DFT results

Q: What does PBEsol+SOC give for Y2Cu2Te [P-6m2]?
A: The superconducting gap Δ is 0.025 meV, the London penetration depth λ_L is 71 nm, the ξ is 2200 nm, the γ (with electron-phonon mass enhancement) is 11 mJ/(K² mol of formula units), the density of states at the Fermi level for both spins is 0.69 per eV per atom and the plasma frequency is 3.3 eV.

Q: What does Boltzmann equation in PET-MAD, on a structure that the potential relaxed and DFT didn't give for RbBaP [Pbcn] (temperature: 300)?
A: The orientationally averaged κ_ph at T = 300 K from the BTE with MLIP force constants is 0.58 W/m·K, the highest principal lattice thermal conductivity at 300 K from the Peierls–Boltzmann equation with a machine-learned force field is 0.64 W/m·K, the Boltzmann-transport lattice thermal conductivity κ_l along the poorest-conducting direction at 300 K from a machine-learned force field is 0.48 W/m·K, the κ_L anisotropy (max/min) at 300 K from the phonon BTE with an ML potential is 1.34, the orientation-averaged phonon thermal conductivity at 300 K excluding phonon-isotope scattering (BTE with MLIP force constants) is 0.58 W/m·K and the mean relative phonon linewidth at 300 K (BTE, machine-learning potential) is 4.72 %.

Q: What does r2SCAN give for the Te 3d core level of Pb3SnTe4 [No. 221] (reference: NiTe2, in space group 164)?
A: The core-level binding energy referenced to the VBM is 572.61 eV, the core-level ΔE_b is -0.01 eV, the initial-state shift is -0.48 eV and the final-state contribution to the CLS is 0.46 eV.

Task: estimate the r2SCAN result for TmCrO4Cl [No. 12].
Answer: formation energy from the elements -2.56 eV/atom

Q: What does r2SCAN+rVV10 with HSE06 band edges give for rhombohedral SrCN2(11-20)/rhombohedral Al2O3(01-12)?
A: The valence band discontinuity ΔE_v (positive if higher in the film) is 0.703 eV and the conduction band discontinuity ΔE_c (positive if higher in the film) is -3.08 eV.

Task: estimate the r2SCAN result for weberite calcium pyroantimonate.
Answer: hydrostatic pressure coefficient of the energy gap 54.6 meV/GPa, theoretical slope of E_g versus the natural logarithm of volume -8.48 eV, theoretical direct band gap deformation potential ∂E_g,dir/∂ln V -8.67 eV and bulk modulus (K) 155 GPa
When it is measured, the bulk modulus is 154.6 GPa (295 K, high-pressure X-ray diffraction to 9.23 GPa).

Q: What does r2SCAN+U shifted to the HSE06 gap give for UAmO4 [No. 166]?
A: The RI (long-wavelength limit) is 2.40, the high-frequency relative permittivity is 5.74, the refractive index at a wavelength of 589 nm is 2.60, the optical birefringence (λ → ∞) is 0.288, the birefringence at 589 nm is 0.421 and the direct absorption onset at α = 1 μm⁻¹ is 2.63 eV.

Task: estimate the r2SCAN+rVV10 result for C13H16Ru [No. 2].
Answer: bulk elastic modulus 13 GPa

Q: What does r2SCAN+rVV10 give for Y2NbS5 [No. 147]?
A: The atomic volume is 23.3 A^3/atom.

Task: estimate the r2SCAN+rVV10 result for Co2N (dicobalt nitride) [No. 58] ([001]–[100] shear strain: +5.4%).
Answer: theoretical energy band gap 0.00 eV

Q: What does WC give for Y4Sb3Te [No. 25]?
A: The electronic DOS in a window of about ±0.2 eV centered on the Fermi energy is 0.368 states/eV per atom.

Task: estimate the r2SCAN result for Ti2Ir3Ga2 [R-3m] (remark: metallic, and in good metals electrons carry most of the heat).
Answer: Pugh ratio (K/G) 3.41, longitudinal elastic wave velocity (v_l) 4.76 km/s, transverse speed of sound 2.19 km/s, average acoustic velocity 2.46 km/s, Debye temperature θ_D 293 K and minimum lattice thermal conductivity 0.81 W/m·K

Task: estimate the r2SCAN+U result for Ba7Fe5Ge2O20 [No. 166].
Answer: transport spin polarisation 100 %

Task: estimate the r2SCAN+U result for Mg2FeRuO6 [No. 146] (temperature: 300 K).
Answer: frequency at which the normalised accumulated lattice thermal conductivity reaches 50% 83 cm^-1 and frequency at which the normalised accumulated lattice thermal conductivity reaches 90% 170 cm^-1

Task: estimate the HSE06 result for Ag2PdO3 [No. 185].
Answer: theoretical E_g^dir 1.60 eV

Task: estimate the r2SCAN result for BiMgO3 [No. 14].
Answer: conduction-band density-of-states effective mass 2.2 m0, N_c at 300 K 8.3e+19 cm⁻³, splitting between the lowest and second-lowest conduction bands 0.00 eV, hole effective mass m_p* 2.2 m0, m_dh* 4.9 m0 and valence-band effective DOS at 300 K 2.8e+20 cm⁻³

Task: estimate the r2SCAN+rVV10 result for Fr2LiHoBr6 [No. 225].
Answer: atomic volume 33.2 A^3/atom

Task: estimate the PBEsol result for NbV3Ni8 [Immm] (remark: without LO-TO splitting).
Answer: highest phonon wavenumber at q = 0 (without LO–TO splitting) 288 cm^-1

Q: What does r2SCAN give for K2NdP5O15 [No. 9]?
A: The electron band mass is 0.55 m0.

Q: What does r2SCAN give for Y2AlF9 [No. 164]?
A: The bulk elastic modulus is 91 GPa.

Task: estimate the r2SCAN result for RuRh3Ga4 [No. 123].
Answer: 4d-projected local density of states at the Fermi level per eV per ruthenium atom 0.27, 4d-projected local density of states at the Fermi level per eV per rhodium atom 0.29, 4s-projected local density of states at the Fermi level per eV per gallium atom 0.027 and 4p-projected local density of states at the Fermi level per eV per gallium atom 0.077

Task: estimate the TM result for Ni5GeSi [No. 123].
Answer: atomic volume 11.4 A^3/atom

Q: What does r2SCAN+U shifted to the HSE06 gap give for CrAm2SbO7 [No. 74]?
A: The theoretical blueshift of the absorption onset from the bandgap is 0.18 eV, the direct absorption onset at α = 10 μm⁻¹ is 2.85 eV, the α at 589 nm (direct transitions only) is 0.00 per μm and the ideal solar cell efficiency η (thickness L = 0.5 μm, direct absorption) is 10.0 %.

Task: estimate the r2SCAN result for Zr6FeIn2 [No. 189].
Answer: indium 5p occupation number per atom 2.5 and band center ε_5p − E_F of occupied In states -2.03 eV

Task: estimate the r2SCAN+SOC result for Sb2TeS5 [No. 63] (remark: The undoped crystal's own electrons and holes change the coefficient by 10 μV/K or more up to 10¹⁹ per cm³ at 600 K and up to 10²⁰ at 900 K, and the second set's often at heavier doping and lower temperature too. Those values, of which some even have their sign reversed, hang on the gap, and on giving electrons and holes the same relaxation time. r2SCAN usually makes a gap too narrow).
Answer: intrinsic electrical conductivity in the c direction divided by the relaxation time at 300 K 0.00039 ×10¹⁸ per Ω m s, intrinsic electrical conductivity in the c direction divided by the relaxation time at 600 K 0.054 ×10¹⁸ per Ω m s and intrinsic electrical conductivity in the c direction divided by the relaxation time at 900 K 0.30 ×10¹⁸ per Ω m s

Q: What does HSE06+D3 give for HfS3 [P21/m] (-3% uniaxial strain along [100])?
A: The distance from sulfur to the furthest atom in its first coordination sphere is 2.640 angstrom and the average transverse strain is 0.428 %.

Q: What does r2SCAN give for TiPt3Zn2 [No. 123]?
A: The bulk elastic modulus is 199 GPa.

Q: What does r2SCAN+rVV10 give for Bi2CuHfS5 [Cmc21]?
A: The unsigned quadrupole coupling constant (QCC) of Hf is 344 MHz and the max. NQR freq. (Hf) is 67.4 MHz.

Task: estimate the HSE06 result for AgBr2Cl5 [No. 1].
Answer: theoretical energy band gap 2.54 eV

Q: What does r2SCAN with HSE06 band edges give for a Ca vacancy in Ca3Al2O6 (tricalcium aluminate) [No. 139] (at (0, 0, 0.18) on a 4e lattice site) (remark: further charges may be stable)?
A: The N_unpaired (q = -1) is 1 and the N_unpaired (q = -2) is 0.00.

Q: What does r2SCAN with HSE06 band edges give for O vacancy in Sr3W2O9 [C2/c] (site 8f at 0.16 0.01 0.41) (remark: further charges may be stable)?
A: The E(+2/+1) - E_VBM is 3.42 eV and the E_CBM - E(+2/+1) is 0.87 eV.

Q: What does r2SCAN with HSE06 band edges give for substitutional Pr on the Ag site in AgGaGeS4 (AGGS) [No. 82] (under the most favorable growth conditions for the defect)?
A: The defect formation energy at the valence band maximum (q = +2) is -0.75 eV, the defect formation energy at the valence band maximum (q = +1) is 1.05 eV, the defect formation energy at the valence band maximum (q = 0) is 2.30 eV, the defect formation energy at the valence band maximum (q = -1) is 4.96 eV, the defect formation energy at the valence band maximum (q = -2) is 7.33 eV and the defect formation energy at the valence band maximum (q = -3) is 10.75 eV.